formula, symmetry, case, theory, remark, result, lab value
cuprite (Cu₂O), -, complex of substitutional Mg on the Cu site and substitutional N on the O site, HSE, Mg_Cu–N_O(+1) has rearranged away from the named sites, "binding energy (Mg_Cu⁺ + N_O⁰ -> (Mg_Cu-N_O)⁺, > 0 is attractive) 0.54 eV", -
Sr6Cr9O2S22, R-3, -, r²SCAN, -, F_vib including zero-point energy at 50 K 40 meV/atom; F_vib including zero-point energy at 100 K 36 meV/atom; F_vib including zero-point energy at 200 K 20 meV/atom; F_vib including zero-point energy at 298 K -6 meV/atom; F_vib including zero-point energy at 600 K -128 meV/atom; F_vib including zero-point energy at 1000 K -347 meV/atom, -
LiMnFeF₆, #150, -, r²SCAN+U, -, average Bader volume per Li atom 2.8 Å3; average Bader volume per Mn atom 9.8 Å3; average Bader volume per Fe atom 7.3 Å3; average Bader volume per F atom 13.5 Å3, -
Ge₃Bi₂Te₆, #166, -, LDA, doubtful, directionally averaged hole effective mass (harmonic mean) 0.132 m₀, -
Ag₂S, #1, without spin polarization, r²SCAN+rVV10, -, atomic volume 21 Å3/atom, Ag2S (P21/c): volume = 18.90 Å³/atom (diffraction)
Li₆Pd₂O₇, #2, -, r²SCAN shifted to the HSE06 gap, -, "refractive index n for 589 nm light polarised at 4° to the c axis 2.47; refractive index at 589 nm in a direction 29° from the b axis 2.59; n (λ = 589 nm, E at 35° to a) 2.86", -
MgZrSn, P4/nmm, 119Sn Mössbauer spectrum, r²SCAN, -, isomer shift (IS) at the Sn site relative to CaSnO₃ or SnO₂ 1.77 mm/s; tin quadrupole splitting Δ -0.74 mm/s; electric field gradient Vzz at Sn 8.95 ×10²¹ V/m²; asymmetry parameter of the electric field gradient at Sn 0.00, -
LiPdPb, #194, -, r²SCAN, -, asymmetry parameter of the electric field gradient at Pb 0.00, -
Zn2Co3O8, P-1, -, r²SCAN+U, -, high-frequency edge of the phonon DOS 739 cm-1; highest LO phonon frequency at Γ 729 cm-1; average phonon frequency ⟨ω⟩ 413 cm-1; equivalent Debye temperature for the first phonon frequency moment 791 K; maximum phonon gap 27 cm-1; vibrational zero-point energy 76.7 meV/atom, -
scheelite-type SrMoO₄, #88, -, r²SCAN+U, -, net magnetization 0.0 μB/atom, -
beta-KBiP₂Se₆, -, -, r²SCAN+rVV10 and r²SCAN, signs depend on the cell's orientation, piezoelectric tensor component e14 0.02 C m⁻²; piezoelectric tensor component e16 -0.35 C m⁻²; piezoelectric tensor component e21 -0.82 C m⁻²; piezoelectric tensor component e22 -1.66 C m⁻²; piezoelectric tensor component e23 -0.24 C m⁻²; piezoelectric tensor component e25 0.00 C m⁻², -
Ca3Fe2Si3O12, Ia-3d, -, r²SCAN, -, crystal cohesive energy 6.05 eV/atom, -
V₁₂MoRu₃, #123, -, r²SCAN, -, colour parameter L* 83; a* value 0.00; b* value 5; chroma in the CIE L*a*b* colour space 5, -
Cu2SiS3, Cmc21, -, HSE, -, computed band gap 2.4 eV, Cu2SiS3 (phase not stated): band gap = 2.56 eV
double perovskite Ba₂CoWO₆, -, -, HSEsol, -, net magnetization 0.3 μB/atom, "saturation moment per atom = 0.21 μB (in a saturating field, 1.6 K, pulsed-field magnetization)"
Cr₂RhIr₅, #38, -, r²SCAN, -, density of states at the Fermi energy 0.76 per eV per atom, -